First-principles data

formula, space group, case, functional, remark, result, experiment
La2AgZn4Ga3, P-4m2, -, DFT (r2SCAN), -, real part of the dielectric function at 633 nm 0.17; imaginary part of the dielectric function at 633 nm 20, -
MgTiN2, R-3m, -, r2SCAN+D3(BJ)-ATM, -, atomic volume 9.7 Å³ per atom, -
Nb12WAl3, Pmmm, -, DFT (r2SCAN), -, calculated band gap in the presence of spin-orbit coupling 0.00 eV, -
(001) magnesium orthogermanate surface, Fddd, 13.5 Å thick film, rigid-ion Morse (force field), -, surface energy σ 1.25 J m-2, -
Ga3Al3P2Sb4, P3m1, -, optPBE-vdW, -, atomic volume 27.2 Å³ per atom, -
fluorite-type cobalt disilicide, Fm-3m, -, SCAN+rVV10, -, enthalpy of formation -0.43 eV per atom, "formation enthalpy -98.7 kJ/mol (powder, 298 K, Knudsen effusion mass spectrometry)"
SrPb4Se5, Immm, -, PET-MAD-S 1.6 (machine-learned potential), -, bulk elastic modulus 48 GPa, -
"a-SnO2–Al2O3–In2O3 (81 mol% SnO2, 10.7 mol% Al2O3, 8.3 mol% In2O3)", -, -, r2SCAN with HSE06's shift, a learned potential made the glass, index of refraction (n) for 633 nm light 2.024, -
(001) Gd2Ti4O11 surface, C2/c, "terminated by 2 O over GdTiO, from the bulk band edges", hybrid DFT (HSE06), -, surface ionization energy 7.54 eV, -
(101) Ca5Bi3O surface, I4/mcm, terminated by a half-occupied layer of Ca over Bi, r2SCAN+rVV10, -, half the trace of the surface stress tensor (tensile positive) 0.3 N/m, -
Y2ZnIn3, P63/mmc, -, DFT (r2SCAN), -, mean Bader atomic volume of yttrium 18.0 Å^3; mean Bader atomic volume of zinc 20.7 Å^3; mean Bader atomic volume of indium 29.1 Å^3, -
Rb3Dy2TmS6, C2/m, -, r2SCAN+rVV10 shifted to the HSE06 gap, -, "RI (λ = 589 nm, ⊥ ab plane) 2.17; RI at 589 nm (along b) 2.28; a-axis refractive index at 589 nm 2.28", -